First-principles data

Within PET-MAD-S 1.6 (machine-learned potential), CrB-type NiB is found to have an atomic volume of 7.9 Å³ per atom. When it is measured, the volume is 8.02 Å³/atom (diffraction).
trigonal VFe2 (space group P-3m1) was studied in DFT (PBEsol), where its atomic volume equals 11.0 Å³ per atom.
Within DFT (r2SCAN), SrNb2S4 (space group Imm2) is found to have an atomic volume of 21.1 Å³ per atom.
PbS (space group Pnma) was studied in r2SCAN+rVV10, where its atomic volume equals 26.2 Å³ per atom. As measured, PbS (Fm-3m) has a volume of 25.86 Å³/atom (120 K, diffraction).